First-principles data

- RbYbZrF7 (space group #63): HSE06 calculated energy band gap 1.7 eV
- NaAgLiRhH6 (space group #156): PBEsol+DMFT calculated energy band gap 1.8 eV
- Sc3Zn2Sn (space group #123): HSE06 calculated energy band gap 0.0 eV
- Ra3Co2H12 (space group #164): HSE06 calculated energy band gap 4.1 eV
- KBaHgBi (space group #216): MN15-L calculated energy band gap 0.7 eV
- Cr23C6 (space group #225): revTPSS calculated energy band gap 0.0 eV; vs expt.: band gap = 0 eV (metallic, no gap)
- Al2S3 (space group #62): DD-RSH-CAM calculated energy band gap 4.8 eV; vs expt.: Al2S3 (α, P61): band gap = 4.1 eV (300 K)
- ordered Ta0.5Nb0.5As2 (space group #10), 1 + 1 superlattice: HSE06 calculated energy band gap 0.0 eV
- Ni3TiO5 (space group #143): r²SCAN+U calculated energy band gap 1.6 eV
- FeSn2F11 (space group #72): HSE06 calculated energy band gap 4.7 eV
- HfSn2F8 (space group #12): GW (G0W0 from r²SCAN) calculated energy band gap 6.9 eV
- B19 TiPt (space group #51): HISS calculated energy band gap 0.0 eV
- Cs4Ge(P2Se6)2 (space group #29): revPBE+D3 calculated energy band gap 1.2 eV; vs expt.: Cs4Ge(P2Se6)2 (orthorhombic): band gap = 2.0 eV
- LiSnSbCl6 (space group #149): HSE06 calculated energy band gap 2.8 eV
- Ga12PoS11 (space group #157): HSE06+D3 calculated energy band gap 2.0 eV
- LaSeO3F (space group #2): r2SCAN calculated energy band gap 4.6 eV
- SrCu2O2 (space group #141): HSE06 calculated energy band gap 3.2 eV; vs expt.: band gap = 3.2 eV (p-type)
- MgLaPdSi2 (space group #119): HSE06 calculated energy band gap 0.0 eV
- Sc4Li2AlGa3 (space group #38): HSE12s calculated energy band gap 0.0 eV
- FeCo3Pd3 (space group #44), at 4 GPa: LDA calculated energy band gap 0.0 eV
- Pb3Zn2S2Se3 (space group #160): LC-ωPBE calculated energy band gap 5.3 eV
- Ca2ZnSb2 (space group P21/c): HSE06 calculated energy band gap 0.8 eV
- LaY5As6 (space group #12): HSE06 calculated energy band gap 0.0 eV
- 2H ε-GaSe: HSE06 calculated energy band gap 1.6 eV; vs expt.: band gap = 2.1 eV (layered bulk, photoluminescence)